Simulation summary

formula  space group  case  expt.  theory  remark  result
Mg2SiSe4  I-42m  -  -  r²SCAN+rVV10  -  isochoric heat capacity (50 K) 53.2 J/(mol K); isochoric heat capacity (100 K) 97.3 J/(mol K); isochoric heat capacity (200 K) 141.4 J/(mol K); isochoric heat capacity (298 K) 157.5 J/(mol K); isochoric heat capacity (600 K) 170.1 J/(mol K); isochoric heat capacity (1000 K) 172.9 J/(mol K)
intermetallic Ni3Pt4Cu  P4/mmm  uniaxial strain ∥ [001]: +2%  -  PBEsol+DMFT  -  electronic heat capacity coefficient γ 54.176 mJ/(mol K²)
hcp elemental sodium (Na)  -  -  density 1.009 g/cm³ (hcp, 5 K, X-ray); Na (phase not stated): cohesive energy 25.9 kcal/mol (at 0 K), Sommerfeld coefficient 1.38 mJ/(mol K²) (polycrystal, as first cast; partly transformed to low-temperature phase, low-temperature calorimetry)  DFT-r2SCAN  -  energy above hull 0.0 meV/atom; cohesive energy 1.08 eV/atom; states at Fermi level 0.46 per eV per atom; unenhanced Sommerfeld coefficient 1.08 mJ/(mol K²); density 1.01 g/cm³
V4GeC2  Cmcm  -  -  DFT-r2SCAN  -  energy above hull 35 meV/atom; cohesive energy 5.95 eV/atom; states at Fermi level 0.59 per eV per atom; unenhanced Sommerfeld coefficient 9.73 mJ/(mol K²); density 6.39 g/cm³
intermetallic La2Pt3Ga  Fmmm  -  -  DFT-r2SCAN  -  energy above hull 41 meV/atom; cohesive energy 5.75 eV/atom; states at Fermi level 0.55 per eV per atom; unenhanced Sommerfeld coefficient 7.86 mJ/(mol K²); density 11.34 g/cm³; formation energy with spin-orbit coupling -1.102 eV/atom
AuSn2 phase  -  -  -  DFT-r2SCAN  -  volume change on forming from the elements 1.76 %; heat of formation -49.59 kJ/mol; energy above competing phases -12.39 kJ/mol
gadolinium yttrium arsenide (GdYAs2)  R-3m  -  -  r²SCAN+rVV10  -  energy above hull 0.0 meV/atom; cohesive energy 5.48 eV/atom; states at Fermi level 0.07 per eV per atom; unenhanced Sommerfeld coefficient 0.64 mJ/(mol K²); density 6.63 g/cm³
intermetallic CoPt  Pmma  -  -  PBEsol+DMFT  not the ground state  electronic heat capacity coefficient γ 48.56 mJ/(mol K²)
intermetallic Zr5In3  Fmmm  -  -  DFT-r2SCAN  -  energy above hull 66 meV/atom; cohesive energy 4.76 eV/atom; states at Fermi level 0.81 per eV per atom; unenhanced Sommerfeld coefficient 15.20 mJ/(mol K²); density 7.44 g/cm³
strontium monoxide (SrO)  P63/mmc  -  SrO (Fm-3m): standard entropy 54.4 J/(mol K) (298.15 K, evaluated compilation)  DFT-PBEsol  -  entropy at 298.15 K 54.12 J/(mol K)
zirconium palladium germanide (Zr2PdGe2)  C2/m  -  -  DFT-r2SCAN  -  energy above hull 59 meV/atom; cohesive energy 5.51 eV/atom; states at Fermi level 0.48 per eV per atom; unenhanced Sommerfeld coefficient 5.70 mJ/(mol K²); density 8.02 g/cm³
lithium thallium indium chloride (LiTlInCl6)  P312  -  -  r²SCAN+rVV10  -  energy above hull 68 meV/atom; cohesive energy 3.02 eV/atom; states at Fermi level 0.06 per eV per atom; unenhanced Sommerfeld coefficient 1.35 mJ/(mol K²); density 4.04 g/cm³; formation energy with spin-orbit coupling -1.389 eV/atom
intermetallic Ti3Ni2Zn3  P-62m  -  -  PBEsol+DMFT  -  electronic heat capacity coefficient γ 18.608 mJ/(mol K²)
intermetallic MgZr3Ti2  P4/mmm  -  -  DFT-r2SCAN  -  energy above hull 48 meV/atom; cohesive energy 4.65 eV/atom; states at Fermi level 1.01 per eV per atom; unenhanced Sommerfeld coefficient 14.28 mJ/(mol K²); density 5.12 g/cm³
niobium nickel boride (Nb3NiB7)  Cmcm  -  -  DFT-r2SCAN  -  energy above hull 95 meV/atom; cohesive energy 6.71 eV/atom; states at Fermi level 0.33 per eV per atom; unenhanced Sommerfeld coefficient 8.7 mJ/(mol K²); density 6.83 g/cm³
intermetallic MgSc2Ti  P4/mmm  -  -  PBEsol+DMFT  -  electronic heat capacity coefficient γ 9.788 mJ/(mol K²)
anti-NiAs-type niobium(III) nitride (NbN)  -  -  NbN (cubic, Fm-3m): linear thermal expansion coefficient 10.1 10⁻⁶/K (293 to 1273 K), heat capacity 45 J/(mol K); NbN (fcc, Fm-3m): linear thermal expansion coefficient 10.1 10⁻⁶/K; NbN (phase not stated): linear thermal expansion coefficient 10.1 10⁻⁶/K (293 to 543 K)  PET-OMAD-S (machine-learned potential)  -  lowest optical phonon at the zone centre (negative if imaginary) 185.6 cm⁻¹; mean linear thermal expansion coefficient at 300 K 5.786 10⁻⁶/K; thermal expansion coefficient across the c axis at 300 K 8.799 10⁻⁶/K; thermal expansion coefficient along the c axis at 300 K -0.240 10⁻⁶/K; mean Grüneisen parameter at 300 K 1.721; heat capacity at constant pressure at 300 K 37.70 J/(mol K)
trimanganese silicide (Mn3Si)  Pm-3n  -  Mn3Si (Fm-3m): Sommerfeld coefficient 68.8 mJ/(mol K²) (roughly, at low temperatures, from the heat capacity, on a polycrystal)  PBEsol+DMFT  -  electronic heat capacity coefficient γ 33.356 mJ/(mol K²)
yttrium niobium oxide (Y5Nb2O12)  C2/m  -2% biaxial strain parallel to (001)  -  PBEsol+DMFT  -  electronic heat capacity coefficient γ 3.57 mJ/(mol K²)
intermetallic SrCaNi4  F-43m  -  -  DFT-r2SCAN  -  energy above hull 90 meV/atom; cohesive energy 3.75 eV/atom; states at Fermi level 0.80 per eV per atom; unenhanced Sommerfeld coefficient 11.34 mJ/(mol K²); density 6.35 g/cm³
La4SbAs3  Pm-3m  -  -  DFT-PBEsol  -  mean linear thermal expansion coefficient at 300 K 10.31 10⁻⁶/K; mean Grüneisen parameter at 300 K 1.537; heat capacity at constant pressure at 300 K 196.56 J/(mol K); entropy at 298.15 K 322.08 J/(mol K)
Ti8N3O2(110) surface  C2/m  5.0 Å thin film  -  PBEsol+DMFT  -  electronic heat capacity coefficient γ 38.70 mJ/(mol K²)
CmNiPb  Pnma  -  -  DFT-r2SCAN  -  energy above hull 30 meV/atom; cohesive energy 4.13 eV/atom; states at Fermi level 0.61 per eV per atom; unenhanced Sommerfeld coefficient 1.73 ×10⁻⁴ k_B/K per atom; density 12.98 g/cm³; net moment 0.00 μB per formula unit
AlSi3C3N  Pm  -  -  a learned potential, harmonic, on a structure that the potential relaxed and DFT didn't  -  ratio of the lowest phonon gap's upper edge to its lower (1 if there is no gap) by a learned potential 1.03; zero-point energy by a learned potential 109.1 meV per atom; vibrational entropy at 298 K by a learned potential 68.8 J/(mol K)